| Crystal | Symmetry | Case | Functional | Remark | Result | experiment |
|---|---|---|---|---|---|---|
| iridium monoboride (IrB) | P-6m2 | - | HSE06 | - | lowest optical phonon at the zone centre (negative if imaginary) 404.5 cm⁻¹ | - |
| W3Mo | Fm-3m | - | r2SCAN | - | density 16.99 g/cm³; energy above competing phases 2 meV/atom; cohesive energy 7.39 eV/atom; states at Fermi level 0.45 per eV per atom | - |
| SrNbNO2 | Ima2 | at 5 GPa | PBEsol | - | volume 13 Å³/atom | - |
| Ca<sub>4</sub>Au<sub>3</sub>Zn | Pmm2 | - | r2SCAN | - | elastic constant (C11) 57.3 GPa; elastic constant (C12) 39.8 GPa; elastic constant (C13) 33.8 GPa; elastic constant (C22) 75.9 GPa; elastic constant (C23) 40.2 GPa; elastic constant (C33) 72.0 GPa | - |
| Ba2SrAl2As4 | C2/m | holes | r2SCAN + SOC | The undoped crystal's own electrons and holes change the coefficient by 10 μV/K or more up to 10¹⁸ per cm³ at 600 K and up to 10¹⁹ at 900 K, and the second set's often at heavier doping and lower temperature too. Those values, of which some even have their sign reversed, hang on the gap, and on giving electrons and holes the same relaxation time. r2SCAN usually makes a gap too narrow. HSE06 gives these bands a gap of 0.76 eV | highest power factor over relaxation time (300 K) 9.9 ×10¹⁰ W/(m K² s); highest power factor over relaxation time (600 K) 23 ×10¹⁰ W/(m K² s); highest power factor over relaxation time (900 K) 34 ×10¹⁰ W/(m K² s) | - |
| calcium magnesium nitride (CaMg<sub>2</sub>N<sub>2</sub>) | P-3m1 | - | r2SCAN+U ΔSCF, scaled to measurement | - | estimated energy of Ce³⁺'s lowest 4f-5d absorption 1.90 eV | - |
| Ti<sub>4</sub>CuNi | P4/mmm | at a pressure of 8 GPa | HSE06 | - | volume 14 Å³/atom | - |
| antifluorite Na2Se | Fm-3m | - | r2SCAN | - | volume 26 Å³/atom | volume 26.31 Å³/atom (diffraction) |